fluorite-type PtGa2 (Fm-3m), at 4 GPa
functional: PBE
V/N: 18 Å3/atom
lab value: PtGa2 (Fm-3m) at ambient pressure: volume 17.21 Å³/atom (diffraction)

cubic GdH$_{3}$
functional: r2SCAN
magnetization M: 1.8 μ_B/atom

wolframite-type GaTaO$_{4}$
functional: r²SCANh
calculated bandgap: 5.0 eV
lab value: band gap 4.61 eV (powder, diffuse reflectance)

V$_{3}$O$_{5}$ (Cmcm, no. 63)
functional: r2SCAN
magnetization M: 0.6 μ_B/atom

Cs2CoMnF6 (I4/mmm)
functional: r²SCAN+rVV10
ρ: 5.37 g/cm^3
decomposition energy ΔE$_{d}$ (compound minus competing phases): 16 meV atom⁻¹
E$_{coh}$ per atom: 4.34 eV/atom

KCu4Se3 (P4/mmm)
functional: r2SCAN
ω$_{p}$,min over all directions: 1.26 eV
ω$_{p}$ (maximum over directions): 2.61 eV
√⟨v_F²⟩: 3.18 10⁵ m/s
ρ$_{0λ}$: 32.2 10⁻¹⁶ Ω m²
ρλ along the best axis: 23.8 10⁻¹⁶ Ω m²
ρλ along the worst axis: 110.5 10⁻¹⁶ Ω m²

Ni$_{2}$AgSn (Fm$\bar{3}$m, no. 225)
functional: PET-OMat-S (machine-learned potential)
remark: without LO-TO splitting
ω$_{max}$(Γ): 198 cm^-1

BiSeI (Pnma, no. 62)
functional: HSE06
calculated minimum direct band gap: 1.73 eV
lab value: BiSeI (Pnma): smallest direct gap 1.39 eV (film, room-temperature photoluminescence peak)

Mo$_{2}$Cl$_{9}$ (P1, no. 1)
functional: r²SCAN+U+rVV10
largest local moment: 1.24 Bohr magnetons
magnetization: 0.00 T

BaFeO$_{3}$ (C2/c, no. 15)
functional: r²SCAN+U
ρ: 5.63 g/cm^3
decomposition energy ΔE$_{d}$ (compound minus competing phases): 72 meV atom⁻¹
lab value: BaFeO3 (perovskite type): density 6.303 g/cm³ (X-ray cell volume)

β-BiTaO$_{4}$, temperature: 300
functional: Boltzmann equation in r²SCAN
r2SCAN direction-averaged lattice thermal conductivity κ$_{L}$ at 300 K: 2.13 W m⁻¹ K⁻¹
lattice thermal conductivity along the least conductive direction at 300 K (BTE, r2SCAN): 1.84 W m⁻¹ K⁻¹
κ$_{L}$,max/κ$_{L}$,min at 300 K (r2SCAN, BTE): 1.35
mean relative phonon linewidth at 300 K (r2SCAN): 4.0 %
fractional contribution of intermode tunnelling to κ$_{ph}$ at T = 300 K from the phonon Boltzmann equation in r2SCAN: 30 %

Pb4GeTe5 (R-3m)
functional: HSE06
calculated bandgap: 1.0 eV

Sc$_{2}$GaC$_{2}$ (I4/mmm, no. 139)
functional: PET-OMAD-S (machine-learned potential)
V/N: 13 Å3/atom

YRhGe2 (Immm)
functional: r2SCAN
majority-minus-minority spin polarisation of the current: 0.0 %
ω$_{p}$,min over all directions: 1.88 eV
ω$_{p}$ (maximum over directions): 4.79 eV
ρ$_{0λ}$: 27.2 10⁻¹⁶ Ω m²
ρλ along the best axis: 12.7 10⁻¹⁶ Ω m²
ρλ along the worst axis: 70.5 10⁻¹⁶ Ω m²

Zn$_{3}$Ga$_{2}$Al (P6$_{3}$/mmc, no. 194)
functional: r2SCAN
ρ: 6.44 g/cm^3
E$_{coh}$ per atom: 2.20 eV/atom
DOS at the Fermi level: 0.345 per eV per atom

B$_{3}$Sb$_{2}$As (Imm2, no. 44)
functional: PET-OMAD-S (machine-learned potential)
V/N: 16 Å3/atom

TlSCl$_{7}$ (P3, no. 143)
functional: r2SCAN
calculated minimum direct band gap: 2.68 eV

Li$_{2}$LaAsI$_{2}$ (I4/mmm, no. 139)
functional: r²SCAN+rVV10
ρ: 4.63 g/cm^3
E$_{coh}$ per atom: 3.68 eV/atom

ZrReP (Pnma, no. 62)
functional: PBE
E$_{form}$: -0.8 eV/atom

Mg$_{2}$AgRh (Fm$\bar{3}$m, no. 225)
functional: LDA
V/N: 15 Å3/atom

Fe$_{2}$RhSi (P4$_{2}$/mmc, no. 131)
functional: r2SCAN
ferromagnetic stabilization energy at fixed geometry: 145.9 meV per magnetic atom
shift in FM stabilisation energy relative to antiparallel order for each 1% of volume expansion: -2.14 meV per magnetic atom
volume change on going from antiparallel to parallel spin order: -0.68 %
local moment size ratio m$_{FM}$/m$_{AFM}$: 1.03

Th3Ru4Os2P6 (I4/mmm)
functional: r2SCAN
V/N: 17 Å3/atom

NaBa2As (R-3m)
functional: r2SCAN
V/N: 50 Å3/atom

KTh2V3O12 (C2/c), gap: HSE06
functional: the Bethe-Salpeter equation (on r²SCAN's bands)
E$_{b}$^BSE (lowest singlet exciton): 1.385 eV
total oscillator strength of the lowest bright exciton: 0.33 per nm³
first bright exciton's oscillator strength in its most strongly absorbed polarisation: 1.0 per nm³
singlet–triplet energy gap ΔE$_{ST}$: 214.6 meV

MnGaSi (P4/nmm, no. 129)
functional: r2SCAN
shear modulus: 135.1 GPa
elastic modulus (E): 325 GPa

Li$_{3}$Ni$_{2}$RuO$_{6}$ (C2, no. 5), element: Ru
functional: PBEsol+U+V (U and V by linear response)
E$_{g}$ (PBEsol+U+V): 2.04 eV

ScYGaN3 (P3m1)
functional: PBE
lowest zone-center optical phonon frequency (negative if imaginary): 100.7 cm^-1

Rb$_{3}$BAs$_{2}$ (C2/c, no. 15)
functional: r²SCAN+rVV10
max. Brillouin FOM (n⁷p²/ρv): 1122.9 10⁻⁹ m² s/kg
pressure derivative of the average refractive index (dn/dP): 23.39 10⁻³ per GPa
max. stress optical coefficient (SOC): 55.76 per TPa
maximum M$_{2}$ (longitudinal acoustic mode): 27.5 10⁻¹⁵ s³/kg

SrGe4 (I4/mmm)
functional: MACE-MPA-0 (machine-learned potential)
lowest zone-center optical phonon frequency (negative if imaginary): 53.02 cm^-1

Nb2CSb2 (R-3m)
functional: r2SCAN
solar absorptivity of a planar surface: 42 %
plasmonic FOM (−Re ε/Im ε) at 633 nm: 0.00
reflectance at 633 nm: 54 %
visible light transmittance of a film 10 nm thick: 20 %

orthorhombic PtSi (Pnma)
functional: PBEsol
lattice constant a: 5.580 Å
b lattice parameter: 3.603 Å
c: 5.925 Å
ρ: 12.44 g/cm^3
mean nearest-neighbor separation: 2.423 Å
lab value: a = 5.93 Å (oP8, on the paper's own axes), density 12.4 g/cm³ (MnP type)

BeO (Pm$\bar{3}$n, no. 223)
functional: r2SCAN
high-frequency dielectric constant ε$_{∞}$ (r2SCAN): 2.61
lab value: BeO (wurtzite, P63mc): electronic permittivity 3